Formula & Space group & Case & Theory & Computed band gap [eV] & expt. \\
\hline
elpasolite CrNaK2F6 & - & - & r2SCAN+U & 4.15 & - \\
MnSrS2 & Cmcm, No. 63 & - & HSE & 3.18 & - \\
Nb4Sr5O15 & P-3c1, No. 165 & - & r2SCAN0 & 5.58 & optical gap 4.04 eV (at an unstated temperature, from the onset of diffuse reflectance, on a powder) \\
FeB-type ThSi & - & - & HSE & 0.00 & - \\
AgAlTe2 & I-42d & start: r²SCAN & GW (G₀W₀@r2SCAN) & 2.31 & band gap 2.35 eV \\
Pb8Cd(BO3)6 & R-3 & - & HSE & 4.04 & - \\
NiAuCo & I4mm, No. 107 & - & r²SCAN & 0.00 & - \\
monoclinic SiP2O7 & - & - & HSE & 8.25 & - \\
SrO2 & Immm, No. 71 & -1% uniaxial strain along [100] & HSE & 4.20 & - \\
GaAg6Mg3 & P4mm, No. 99 & - & r²SCAN & 0.00 & - \\
Cd5SSeTe3 & R3m & - & r²SCAN & 0.59 & - \\
AlKPH & P63mc, No. 186 & on the lattice of RbAlPH & DD-RSH-CAM & 3.59 & - \\
Ga8Te3Se & Amm2 & - & HISS & 0.00 & - \\
ZrHf4S8Te2 & P3m1, No. 156 & - & HSE & 0.00 & - \\
beta-TiNaP2O7 & - & - & HSE & 3.08 & - \\
LaNi3Cu2 & P6/mmm & -2.4% biaxial strain in the (0001) plane & DFT-LDA & 0.00 & unstrained LaNi3Cu2 (Haucke compound, P6/mmm): band gap 0 eV (a metal, no gap) \\
orthorhombic SnTi3 & - & at 4 GPa & optB86b-vdW & 0.00 & - \\
VSc2PO8 & I-4m2, No. 119 & at 6 GPa & LAK & 3.19 & ScV0.5P0.5O4 (alloy, I41/amd) at ambient pressure: band gap 3.46 eV (295 K, diffuse reflectance) \\
LiCaSb & Pnma & - & HSE & 1.22 & - \\
FeTi3V2P6O24 & R3, No. 146 & - & r2SCAN+U & 0.53 & - \\
Pt5NiGe3 & Amm2 & at 3 GPa & r²SCAN & 0.00 & - \\
CuSrRb2F6 & I4/mmm, No. 139 & - & HSE & 4.59 & - \\
C28H14Br2N4 & P-1, No. 2 & - & M06-SX & 0.43 & - \\
CdAg3KC6N6 & P312, No. 149 & - & MS1 & 2.77 & - \\